{"compound": "tellurium (Te)", "space_group": "R-3", "method": "r2SCAN+rVV10", "atomic volume [Å³ per atom]": 34.6, "experiment": "Te (P3121): volume 33.94 Å³/atom (diffraction)"}
{"compound": "AgPd2Fe", "space_group": "P4/mmm", "method": "EAM (force field)", "atomic volume [Å³ per atom]": 14.5}
{"compound": "Al2Ga2BAs5", "space_group": "R3m", "method": "PBEsol", "atomic volume [Å³ per atom]": 20.9}
{"compound": "PoSe2", "space_group": "C2/m", "method": "PET-MAD-S 1.6+D3(BJ) (machine-learned potential)", "atomic volume [Å³ per atom]": 29.2}
{"compound": "ScAl2Ga2N5", "space_group": "I-4m2", "system": "+1% biaxial strain in the (001) plane", "method": "PBEsol", "atomic volume [Å³ per atom]": 11.6}
{"compound": "C16H4Cl4N4", "space_group": "P-1", "system": "+1% biaxial strain in the (001) plane", "method": "rVV10", "atomic volume [Å³ per atom]": 12.4, "experiment": "unstrained C16H4Cl4N4 (P-1): volume 12.89 Å³/atom (296 K, diffraction)"}
{"compound": "AuAgS2", "space_group": "C2/m", "method": "r2SCAN+rVV10", "atomic volume [Å³ per atom]": 20.0}
{"compound": "Ga2ZnSiS6", "space_group": "Pnc2", "method": "r2SCAN+rVV10", "atomic volume [Å³ per atom]": 21.1}
{"compound": "Zn2Cd3Se2Te3", "space_group": "Imm2", "system": "-1% biaxial strain in the (010) plane", "method": "LDA", "atomic volume [Å³ per atom]": 28.2}
{"compound": "Ti2N2O", "space_group": "I4/mmm", "method": "r2SCAN", "atomic volume [Å³ per atom]": 14.1}
{"compound": "Zr4YN4", "space_group": "I4/m", "method": "r2SCAN", "atomic volume [Å³ per atom]": 14.0}
{"compound": "Bi4As2Se3", "space_group": "P-3m1", "method": "HSE06+D3", "atomic volume [Å³ per atom]": 26.4}
{"compound": "Ir3Nb", "space_group": "Pm-3m", "system": "+3% uniaxial strain along [111]", "method": "PET-OMAD-S (machine-learned potential)", "atomic volume [Å³ per atom]": 14.9, "experiment": "unstrained Ir3Nb (Pm-3m): volume 14.72 Å³/atom (diffraction)"}
{"compound": "NaCl-type cadmium telluride", "method": "LDA", "atomic volume [Å³ per atom]": 25.9, "experiment": "CdTe (F-43m): volume 34.01 Å³/atom (diffraction)"}
{"compound": "YScAl4", "space_group": "F-43m", "method": "LDA", "atomic volume [Å³ per atom]": 18.1}
{"compound": "PdHfGe", "space_group": "Pnma", "method": "r2SCAN", "atomic volume [Å³ per atom]": 16.8}